Experimental results

When CaAgSb (Pnma, 12 atoms per cell, diffraction) is measured, the cell volume is 296.9 Å³. When Cu2Te2Br2O5 (P-4, Z = 2, diffraction) is measured, the cell volume is 391.6 Å³. Researchers measured FeSe (anti-B10 (anti-PbO type), tetragonal, P4/nmm, 4 atoms per cell, FeSex, x between 0.8 and 1.0) and found that its cell volume is 78.46 Å³. Researchers measured Li2Se (antifluorite, Fm-3m, Z = 4) and found that its cell volume is 217.8 Å³. When ZrSiTe (P4/nmm, 6 atoms per cell, diffraction) is measured, the cell volume is 129.5 Å³. Researchers measured CoS2 (pyrite, Pa-3, 12 atoms per cell) and found that its cell volume is 168.6 Å³. When Fe4N (γ, Pm-3m, Z = 1, powder, in multiphase product, ammonia at 350 C, X-ray diffraction) is measured, the cell volume is 54.93 Å³. Researchers measured Li3Bi (Fe3Si type, Fm-3m, 16 atoms per cell) and found that its cell volume is 303.7 Å³. Researchers measured AgAuF6 (R-3, hexagonal axes, Z = 3, 299 K, synchrotron powder XRD) and found that its cell volume is 363.8 Å³. Researchers measured Fe2CuS3 (Pnma, Z = 4, diffraction) and found that its cell volume is 447.5 Å³. When Yb5Bi3 (Pnma, Z = 4, diffraction) is measured, the cell volume is 1034 Å³. Researchers measured ZnMn2O4 (tetragonal distorted spinel, I41/amd, 28 atoms per cell) and found that its cell volume is 301.8 Å³. When Li13Ga21Cu6 (Im-3, 160 atoms per cell, diffraction) is measured, the cell volume is 2498 Å³. Researchers measured CuAlO2 (delafossite, 2H, P63/mmc, 8 atoms per cell) and found that its cell volume is 80.31 Å³. When Ho3Cu4Sn4 (Immm, Z = 2, powder diffraction) is measured, the cell volume is 444.7 Å³. When Ti3Co20B6 (Fm-3m, 116 atoms per cell, 298 K) is measured, the cell volume is 1166 Å³. Researchers measured NaHoSe2 (NaFeO2 type, R-3m, hexagonal axes, Z = 3) and found that its cell volume is 304.3 Å³. Researchers measured ZnS (zincblende, F-43m, Z = 4) and found that its cell volume is 158 Å³. When H7C5N3 (Pbca, 120 atoms per cell, 296 K, diffraction) is measured, the cell volume is 1047 Å³. When NaLiMoH4O6 (Pbca, Z = 8, diffraction) is measured, the cell volume is 1132 Å³. Researchers measured Na2LiN (P6/mmm, Z = 1, diffraction) and found that its cell volume is 58.2 Å³. When Tl(TeMo)3 (P63/m, Z = 2) is measured, the cell volume is 352.8 Å³. When LaZn5 (P6/mmm, 6 atoms per cell, diffraction) is measured, the cell volume is 107.1 Å³. Researchers measured Gd3CoGe2 (Pnma, Z = 4, polycrystal, powder X-ray diffraction) and found that its cell volume is 544.1 Å³.